Calculated properties

[HSE06 hybrid DFT] MgSiO3 (Pmma): calculated direct band gap = 6.59 eV [measured: MgSiO3 (enstatite, Pbca): band gap 8.8 eV (300 K, normal-incidence specular reflectance)]
[HSE06 hybrid DFT] trigonal Fe3LaBa2O9 (P-3m1): calculated direct band gap = 0.67 eV
[HSE06 hybrid DFT] monoclinic TiPd3O8 (Pm): calculated direct band gap = 2.53 eV
[HSE06 hybrid DFT] Na3Sc2PuSe6 (C2/m): calculated direct band gap = 2.56 eV
[HSE06 hybrid DFT] monoclinic BiTl2SbTe4 (P2/m): calculated direct band gap = 0.46 eV, calculated band gap including spin-orbit coupling = 0.08 eV, calculated minimum direct band gap with spin-orbit coupling = 0.16 eV
[r2SCAN+U] Fe2Mo3O12 (Pbcn): calculated direct band gap = 2.95 eV, calculated band gap including spin-orbit coupling = 2.94 eV
[HSE06 hybrid DFT] tetragonal SnPb3Te4 (P4/mmm): calculated direct band gap = 0.65 eV
[HSE06 hybrid DFT] orthorhombic VPO4 (Pnma): calculated direct band gap = 3.48 eV
[HSE06 hybrid DFT] rhombohedral MgBi2Te4 (R-3m): calculated direct band gap = 1.18 eV, calculated band gap including spin-orbit coupling = 0.12 eV, calculated minimum direct band gap with spin-orbit coupling = 0.12 eV
[HSE06 hybrid DFT] NiVSe2 (P21/m): calculated direct band gap = 0.37 eV
[r2SCAN meta-GGA] monoclinic YSbF8 (P2_1/m): calculated direct band gap = 4.77 eV, calculated band gap including spin-orbit coupling = 4.78 eV
[r2SCAN meta-GGA] orthorhombic SrScO4B (Pnma): calculated direct band gap = 4.61 eV
[HSE06 hybrid DFT] tetragonal ZnNa2SiS4 (I-4): calculated direct band gap = 4.42 eV, calculated band gap including spin-orbit coupling = 4.42 eV
[HSE06 hybrid DFT] layered hexagonal AlN: calculated direct band gap = 4.74 eV [measured: AlN (F-43m): smallest direct gap 5.93 eV (film, spectroscopic ellipsometry)]
[HSE06 hybrid DFT] orthorhombic Ta2Ba5O10 (Cmc2_1): calculated direct band gap = 4.46 eV, calculated band gap including spin-orbit coupling = 4.38 eV, calculated minimum direct band gap with spin-orbit coupling = 4.45 eV
[HSE06 hybrid DFT] rhombohedral PaHo3K3S8 (R-3m) (remark: 4f levels left out): calculated direct band gap = 1.85 eV
[HSE06 hybrid DFT] Hg(NH2)Cl (Pmma): calculated direct band gap = 3.98 eV, calculated band gap including spin-orbit coupling = 3.87 eV, calculated minimum direct band gap with spin-orbit coupling = 3.97 eV
[HSE06 hybrid DFT] rhombohedral Ga3Bi5Cl12 (R-3c): calculated direct band gap = 2.46 eV, calculated band gap including spin-orbit coupling = 1.99 eV, calculated minimum direct band gap with spin-orbit coupling = 1.99 eV
[HSE06 hybrid DFT] monoclinic TiAl2I6Br2 (C2/m): calculated direct band gap = 2.99 eV, calculated band gap including spin-orbit coupling = 2.98 eV
[r2SCAN+rVV10] monoclinic Ag2LiSbSeS3 (Cm): calculated direct band gap = 0.69 eV
[HSE06 hybrid DFT] monoclinic HoP3O9 (Cc) (remark: 4f levels left out): calculated direct band gap = 7.69 eV
[HSE06 hybrid DFT] orthorhombic Ga2K2As2O7 (Imm2): calculated direct band gap = 4.91 eV, calculated band gap including spin-orbit coupling = 4.76 eV
[HSE06 hybrid DFT] triclinic Mo2RuSe4 (P-1): calculated direct band gap = 0.91 eV, calculated band gap including spin-orbit coupling = 0.85 eV [measured: Mo2RuSe4 (Chevrel phase, R-3): band gap 1.3 eV]
[r2SCAN+rVV10] orthorhombic AlNaCs2P2 (Ibam): calculated direct band gap = 2.01 eV